{"formula": "La2Cu2O5", "sg": "Pbam", "case": "Ta substituting for Cu, 1 in 8", "xc": "hybrid DFT (HSE06)", "substitution energy [eV]": -7.17}
{"formula": "Cs2CaSnBr6", "sg": "Fm-3m", "xc": "r2SCAN+rVV10 shifted to the HSE06 gap", "onset of direct absorption at 10 per μm [eV]": 4.12, "direct absorption at 589 nm [per μm]": 0.00, "efficiency of an ideal solar cell 0.5 μm thick by direct absorption [%]": 0.1}
{"formula": "Co₂TiSi", "sg": "Fm-3m, no. 225", "experiment": "saturation moment per atom = 0.4725 μB (polycrystal, 2 K, SQUID-VSM saturation magnetization)", "xc": "RPBE", "net moment [μB/atom]": 0.50}
{"formula": "SrHfVO5", "sg": "C2/c", "xc": "r2SCAN+U", "Curie Weiss temperature [K]": 3.5}